Simulation summary

According to hybrid DFT (HSE06), RbLuMgSe3 in Cmcm, No. 63 has a calculated Eg^dir of 3.46 eV, a calculated electronic band gap Eg with SOC included of 3.22 eV and a calculated minimum direct band gap with spin-orbit coupling of 3.31 eV. According to hybrid DFT (HSE06), Cu2CoB2O6 in P21/c, No. 14 has a calculated Eg^dir of 3.11 eV. According to hybrid DFT (HSE06), CdZnS2 in I-42d has a calculated Eg^dir of 2.64 eV and a calculated electronic band gap Eg with SOC included of 2.63 eV. According to hybrid DFT (HSE06), RaMnPoO6 in P312, No. 149 has a calculated Eg^dir of 2.97 eV and a calculated electronic band gap Eg with SOC included of 2.92 eV. At the GW (G₀W₀@r2SCAN) level, xenotime YPO4 in I41/amd, No. 141 shows a calculated Eg^dir of 9.29 eV, a spectral weight of the quasiparticle peak at the VBM of 0.80, a quasiparticle renormalization factor Z at the CBM of 0.85, a calculated electronic band gap Eg with SOC included of 9.25 eV and a calculated minimum direct band gap with spin-orbit coupling of 9.29 eV. As measured, it has a band gap of 8.1 eV and an optical gap of 8.55 eV (powder, 7 K, exciton peak in VUV luminescence excitation spectrum). According to r2SCAN+U+rVV10, Ag2CuPuCl8 in P-1 has a calculated Eg^dir of 0.51 eV and a calculated electronic band gap Eg with SOC included of 0.59 eV. At the hybrid DFT (HSE06) level, Na2MnHfTe4 in P2/m shows a calculated Eg^dir of 0.71 eV and a calculated electronic band gap Eg with SOC included of 0.66 eV. At the hybrid DFT (HSE06) level, NaLi3Mg4Sb4O16 in C2, No. 5 shows a calculated Eg^dir of 4.79 eV. According to hybrid DFT (HSE06), Lu2MgTe4 in Fd-3m, No. 227 has a calculated Eg^dir of 1.39 eV and a calculated electronic band gap Eg with SOC included of 1.06 eV. At the hybrid DFT (HSE06) level, LaYI2Cl4 in Amm2, No. 38 shows a calculated Eg^dir of 3.74 eV, a density of 3.89 g/cc and an energy relative to competing phases of 69 meV per atom. According to hybrid DFT (HSE06), ZnFe5O8 in I-4m2, No. 119 has a calculated Eg^dir of 2.27 eV. At the PBEsol-1/2 level, Nb3Se5Cl7 in P21/m, No. 11 (cell and ions relaxed in r2SCAN+rVV10) shows a calculated Eg^dir of 1.20 eV. In the lab, it shows a band gap of 1.49 eV (monoclinic, 300 K). At the DFT (r2SCAN) level, Cs2NaC6N9 in P63/m, No. 176 shows a calculated Eg^dir of 4.94 eV. At the hybrid DFT (HSE06) level, Na3Al3Sb4 in I-43d shows a calculated Eg^dir of 1.17 eV. At the hybrid DFT (HSE06) level, wurtzite InAs in P63mc, No. 186 shows a calculated Eg^dir of 0.47 eV, a calculated electronic band gap Eg with SOC included of 0.34 eV and a calculated minimum direct band gap with spin-orbit coupling of 0.34 eV. In experiments on InAs (wurtzite, P63mc), the band gap is 0.44 eV (nanostructure, 300 K, polarized photocurrent spectroscopy) and the band gap is 0.48 eV (nanostructure, 10 K, polarized photocurrent spectroscopy). According to hybrid DFT (HSE06), Li4SeO5 in C2/c, No. 15 has a calculated Eg^dir of 4.93 eV and a calculated electronic band gap Eg with SOC included of 4.81 eV.